DFT results

1. CsMnH₃ (P6₃/mmc, no. 194): DFT (r2SCAN) total magnetic moment per atom 0.0 μB/atom
2. Na₂Li₂MoO₄ (P-1, no. 2): r2SCAN+U total magnetic moment per atom 0.0 μB/atom
3. Ru₃Co₃Ni (I4mm, no. 107), -4.5% equibiaxial strain in (001): DFT (r2SCAN) total magnetic moment per atom 1.1 μB/atom
4. Mg₆Se₅S (C2/m, no. 12): r2SCAN+rVV10 total magnetic moment per atom 0.0 μB/atom
5. Ca₂FeAlPO₃ (P4/nmm, no. 129): DFT (r2SCAN) total magnetic moment per atom 0.0 μB/atom
6. ilmenite NiTiO3 (R-3): PBE0 (remark: in its own antiferromagnetic order) total magnetic moment per atom 0.0 μB/atom [observed: saturation moment per atom 0.446 μB (in a saturating field, 1.5 K, pulsed-field magnetisation)]
7. zinc monosulfide (Pa-3, no. 205): hybrid DFT (HSE06) total magnetic moment per atom 0.0 μB/atom
8. RuCo2Ag (P3m1): DFT (r2SCAN) total magnetic moment per atom 0.9 μB/atom